{"compound": "orthorhombic Zr3CoB7", "space_group": "#63", "method": "r2SCAN", "unscreened plasma energy of free electrons [eV]": 3.15, "least unscreened plasma energy over polarisations [eV]": 2.85, "lowest plasmon [eV]": 21.07, "sunlight absorbed by an opaque piece [%]": 47, "daylight through a 10 nm film [%]": 26, "width of hyperbolic range [eV]": 0.00}
{"compound": "tetragonal MgLa2", "space_group": "#139", "method": "PBEsol", "density of states within about 0.2 eV of the Fermi level [states/eV per atom]": 1.190, "mean Fermi velocity [10⁵ m/s]": 3.472, "shear modulus (Hill average) [GPa]": 15.93, "Young's modulus (Hill average) [GPa]": 40.81, "elastic constant C11 [GPa]": 47.19, "elastic constant C12 [GPa]": 23.30}
{"compound": "orthorhombic GaVO3", "space_group": "#63", "method": "r2SCAN+U", "electrons per atom (filled shells, O 2p)": 5.0, "band centre from the valence band top (filled shells, O 2p) [eV]": -4.10}
{"compound": "C8H7BrO2", "space_group": "P-1", "method": "rVV10", "electron effective mass [m_e]": 6.04}
{"compound": "tetragonal CdCuAs", "space_group": "#109", "method": "r2SCAN+SOC", "density of states within about 0.2 eV of the Fermi level [states/eV per atom]": 0.309}
{"compound": "orthorhombic W2Pd2AgAu", "space_group": "#74", "method": "r2SCAN", "longest distance from Au to its first shell of neighbours [Å]": 2.974}
{"compound": "monoclinic Ba3AlP3", "space_group": "#14", "method": "r2SCAN+rVV10 shifted to the HSE06 gap", "calculated onset above band gap [eV]": 0.09, "onset of direct absorption at 10 per μm [eV]": 2.14, "direct absorption at 589 nm [per μm]": 8.1, "efficiency of an ideal solar cell 0.5 μm thick by direct absorption [%]": 21.1}
{"compound": "Tl2GeClBr3", "space_group": "Immm", "method": "BEEF-vdW", "formation energy [eV/atom]": -0.97}
{"compound": "tetragonal YRh4B4", "space_group": "#86", "method": "r2SCAN", "colour CIELAB (L*)": 76, "colour CIELAB (a*)": 1, "colour CIELAB (b*)": 3, "colour CIELAB (C*)": 3}
{"compound": "GeCu2O4", "space_group": "Fddd", "system": "V substituting for Cu, 1 in 8", "method": "HSE06", "remark": "doubtful: the moment doesn't fit the electron count, so bands are partly filled on this k-mesh", "calculated widest gap near the Fermi level [eV]": 2.231, "calculated gap between filled and empty levels [eV]": 0.000, "net spin moment of the cell [μB]": 1.5, "largest spin moment on one atom [μB]": 1.664}
{"compound": "monoclinic Cu3TaTeSe2S", "space_group": "#8", "method": "r2SCAN", "powder d [pm/V]": 11.7, "largest d with pump and harmonic polarised alike [pm/V]": 18.3, "Miller ratio [pm/V]": 0.057}
{"compound": "Zr3S2Se4", "space_group": "P3m1", "method": "r2SCAN+D3(BJ)", "remark": "without LO-TO splitting", "highest zone-center phonon [cm-1]": 324}
{"compound": "triclinic ordered Zr0.5Ti0.5Se2", "space_group": "#2", "method": "PBEsol", "volume [Å³/atom]": 21.2, "experiment": "Zr0.5Ti0.5Se2 (P2/m): volume 23.13 Å³/atom (diffraction)"}
{"compound": "trigonal Pd4Cu7Au", "space_group": "#164", "method": "r2SCAN", "calculated band gap [eV]": 0.00}
{"compound": "glassy Zr–Hf–O–N (23.1 at.% Zr, 15.4 at.% Hf, 30.8 at.% O and 30.8 at.% N)", "method": "r2SCAN", "remark": "a learned potential made the glass", "static dielectric constant": 28.820}
{"compound": "cubic ordered Hg0.25Cd0.75S", "space_group": "#215", "method": "r2SCAN+rVV10", "mean Bader charge (Hg) [e]": 0.59, "mean Bader charge (Cd) [e]": 0.93, "mean Bader charge (S) [e]": -0.85}
{"compound": "trigonal Tl3NbBr2F6", "space_group": "#164", "method": "r2SCAN", "energy above hull [meV/atom]": 21, "cohesive energy [eV/atom]": 4.09, "density [g/cm³]": 5.97, "formation energy with spin-orbit coupling [eV/atom]": -2.326}
{"compound": "amorphous Si67La33 oxynitride with 39% N", "method": "r2SCAN+rVV10", "remark": "a learned potential made the glass", "density [g/cm³]": 4.244, "Young's modulus [GPa]": 109, "mean coordination of the cations": 5.00, "mean bond length [Å]": 2.095, "formation energy [eV/atom]": -2.49}
{"compound": "(100) tetragonal LaPtAuAl2 surface", "space_group": "#129", "system": "4.4 Å film", "method": "r2SCAN", "density of states within about 0.2 eV of the Fermi level [states/eV per atom]": 0.467}
{"compound": "triclinic Sn2(SO4)3", "space_group": "#2", "method": "r2SCAN", "electron effective mass [m_e]": 2.70}
{"compound": "orthorhombic Sr2ZnZrS5", "space_group": "#36", "method": "r2SCAN + SOC", "remark": "The undoped crystal's own electrons and holes change the coefficient by 10 μV/K or more up to 10¹⁸ per cm³ at 900 K, and the second set's often at heavier doping and lower temperature too. Those values hang on the gap, and on giving electrons and holes the same relaxation time. r2SCAN usually makes a gap too narrow. HSE06 gives these bands a gap of 1.73 eV", "undoped Seebeck coefficient with scattering by density of states (600 K) [μV/K]": -551, "undoped Seebeck coefficient with scattering by density of states (900 K) [μV/K]": -517}
{"compound": "trigonal KNaZnIn2O5", "space_group": "#156", "method": "r2SCAN", "magnetic moment [μB/atom]": 0.00}
{"compound": "tetragonal Rb2PdI2Br4", "space_group": "#139", "system": "valence-band holes", "method": "r2SCAN + SOC", "remark": "The undoped crystal's own electrons and holes change the coefficient by 10 μV/K or more up to 10¹⁸ per cm³ at 300 K, up to 10¹⁹ at 600 K and up to 10²⁰ at 900 K, and the second set's often at heavier doping and lower temperature too. Those values, of which some even have their sign reversed, hang on the gap, and on giving electrons and holes the same relaxation time. r2SCAN usually makes a gap too narrow. HSE06 gives these bands a gap of 0.85 eV", "highest power factor over relaxation time (300 K) [×10¹⁰ W/(m K² s)]": 7.5, "highest power factor over relaxation time (600 K) [×10¹⁰ W/(m K² s)]": 18, "highest power factor over relaxation time (900 K) [×10¹⁰ W/(m K² s)]": 26}
{"compound": "AgAu5Sn6", "space_group": "C2/m", "method": "r2SCAN", "resistivity times mean free path along worst axis [×10⁻¹⁶ Ω m²]": 11.3}
{"compound": "monoclinic Cu2In2Te3S", "space_group": "#5", "method": "r2SCAN", "volume [Å³/atom]": 27.8}
{"compound": "Sn2GeS4", "space_group": "Cm", "method": "r2SCAN+rVV10", "electron effective mass [m_e]": 0.44}
{"compound": "orthorhombic BeB2C2", "space_group": "#59", "method": "r2SCAN", "highest polar longitudinal frequency [cm-1]": 1349}
{"compound": "Pm-3m ScAl3(111) on top of P63/m Si3N4(10-10)", "method": "r2SCAN+rVV10", "remark": "this method failed a lab check: work of separation", "work of separation [J/m²]": 2.36}
{"compound": "orthorhombic Ag2MgGeS4", "space_group": "#31", "method": "r2SCAN", "remark": "signs depend on the cell's orientation", "piezoelectric strain coefficient (d15) [pC/N]": -9.2, "piezoelectric strain coefficient (d24) [pC/N]": -15.1, "piezoelectric strain coefficient (d31) [pC/N]": -2.8, "piezoelectric strain coefficient (d32) [pC/N]": -5.2, "piezoelectric strain coefficient (d33) [pC/N]": 7.5}
{"compound": "Pnma Ca2Sn(001) on top of R-3c InF3(10-14)", "method": "r2SCAN+rVV10", "work of separation [J/m²]": 2.71, "shortest distance across [Å]": 2.19}
{"compound": "C11H9Cl2N3O5", "space_group": "P-1", "method": "r2SCAN+rVV10", "energy above hull [meV/atom]": 477, "cohesive energy [eV/atom]": 4.75, "density [g/cm³]": 1.75}
{"compound": "orthorhombic LaTaO4 (lanthanum tantalate)", "space_group": "#61", "system": "valence-band holes", "method": "HSE06 + SOC", "Seebeck coefficient at 300 K (doping 1e+18 per cm³) [μV/K]": 534, "Seebeck coefficient at 300 K (doping 1e+19 per cm³) [μV/K]": 342, "Seebeck coefficient at 300 K (doping 1e+20 per cm³) [μV/K]": 197, "Seebeck coefficient at 300 K (doping 1e+21 per cm³) [μV/K]": 110}